Computed values

At the DFT (PBEsol) level, Sc<sub>2</sub>Ni<sub>3</sub>S<sub>2</sub> (space group R-3m, #166) (remark: without LO-TO splitting) shows a highest phonon wavenumber at q = 0 (without LO–TO splitting) of 404 cm⁻¹.

According to DFT (PBEsol), rock salt caesium bromide (space group Fm-3m, #225) (remark: without LO-TO splitting) has a highest phonon wavenumber at q = 0 (without LO–TO splitting) of 73 cm⁻¹. Experimentally, CsBr (Pm-3m) has a highest zone-centre phonon of 76.39 cm⁻¹ (measured phonon dispersion).

According to DFT (r2SCAN), alpha-tellurium(IV) oxide (remark: without LO-TO splitting) has a highest phonon wavenumber at q = 0 (without LO–TO splitting) of 779 cm⁻¹. In the lab, it shows a highest zone-centre phonon of 786 cm⁻¹ (single crystal, 85 K, Raman scattering).

At the DFT (PBEsol) level, alpha2-trititanium aluminide (pressure: 4.5 GPa) (remark: without LO-TO splitting) shows a highest phonon wavenumber at q = 0 (without LO–TO splitting) of 342 cm⁻¹.

At the r²SCAN+rVV10 level, RbI<sub>2</sub>Br (space group Pnma, #62) (remark: without LO-TO splitting) shows a highest phonon wavenumber at q = 0 (without LO–TO splitting) of 170 cm⁻¹.

At the DFT (PBEsol) level, CsCl-type AgSc (remark: without LO-TO splitting) shows a highest phonon wavenumber at q = 0 (without LO–TO splitting) of 167 cm⁻¹.

At the PET-OMAD-S (machine-learned potential) level, w-boron nitride (pressure: 8 GPa) (remark: without LO-TO splitting) shows a highest phonon wavenumber at q = 0 (without LO–TO splitting) of 1150 cm⁻¹. In the lab, BN (hexagonal, AA' stacking, P63/mmc) at ambient pressure shows a highest zone-centre phonon of 1367 cm⁻¹ (infrared spectroscopy).

At the DFT (r2SCAN) level, A15 AuTa<sub>3</sub> (remark: without LO-TO splitting) shows a highest phonon wavenumber at q = 0 (without LO–TO splitting) of 227 cm⁻¹.

At the DFT (PBEsol) level, cubic perovskite potassium trifluoromagnesate ((001) in-plane biaxial strain of +2.4%) (remark: without LO-TO splitting) shows a highest phonon wavenumber at q = 0 (without LO–TO splitting) of 510 cm⁻¹. As measured, KMgF3 (Pm-3m) has a highest zone-centre phonon of 457 cm⁻¹ (at room temperature, by far-infrared reflectivity, on a single crystal).

According to DFT (PBEsol), Mo<sub>2</sub>Ti (space group I4/mmm, #139) (cell parameters taken from WMo<sub>2</sub>) (remark: without LO-TO splitting) has a highest phonon wavenumber at q = 0 (without LO–TO splitting) of 262 cm⁻¹.

At the PET-OMAD-S (machine-learned potential) level, YGaN<sub>2</sub> (space group P-4m2, #115) (remark: without LO-TO splitting) shows a highest phonon wavenumber at q = 0 (without LO–TO splitting) of 591 cm⁻¹.

At the DFT (PBEsol) level, MoIrCo2 (space group P4/mmm) (remark: without LO-TO splitting) shows a highest phonon wavenumber at q = 0 (without LO–TO splitting) of 233 cm⁻¹.